Simulation summary

r²SCAN+rVV10 run on Y4N3 (R-3m, #166) finished: shear modulus = 64.5 GPa, Young's modulus = 163 GPa, Poisson ratio = 0.27, density = 5.48 g/cm³, hydrostatic bulk modulus = 116 GPa, universal anisotropy index = 1.2
r²SCAN run on YRuF6 (R-3, #148) finished: shear modulus = 17.0 GPa, Young's modulus = 34.1 GPa, Poisson ratio = 0.00, density = 4.12 g/cm³, hydrostatic bulk modulus = 7.4 GPa, universal anisotropy index = 7.5
r²SCAN+U run on TaV2O6 (P1, #1) finished: shear modulus = 75.5 GPa, Young's modulus = 195 GPa, Poisson ratio = 0.29, density = 6.12 g/cm³, hydrostatic bulk modulus = 153 GPa, universal anisotropy index = 0.65
r²SCAN+U run on Na2FeCl4 (Pbam, #55) finished: shear modulus = 14.5 GPa, Young's modulus = 37.8 GPa, Poisson ratio = 0.30, density = 2.63 g/cm³, hydrostatic bulk modulus = 31.1 GPa, universal anisotropy index = 0.34
r²SCAN+rVV10 run on CsHf16Si16Sb9Te7 (Cm, #8) finished: shear modulus = 30 GPa, Young's modulus = 73 GPa
r²SCAN run on Na5Al(PO4)2F2 (P-3, #147) finished: shear modulus = 45 GPa, Young's modulus = 113 GPa
r²SCAN run on YNiRh (Imma, #74) finished: shear modulus = 51.0 GPa, Young's modulus = 137 GPa, Poisson ratio = 0.35, density = 8.51 g/cm³, hydrostatic bulk modulus = 148 GPa, universal anisotropy index = 0.35
r²SCAN+rVV10 run on 2H-moly disulfide (P63/mmc, #194) finished: shear modulus = 33.1 GPa, Young's modulus = 82.7 GPa, Poisson ratio = 0.25, density = 4.86 g/cm³, hydrostatic bulk modulus = 34.8 GPa, universal anisotropy index = 9.1 [experiment: Young's modulus = 200 GPa (bulk, approximate), density = 5.06 g/cm³ (molybdenite), bulk modulus = 53.4 GPa (powder, energy-dispersive synchrotron XRD in a diamond anvil cell)]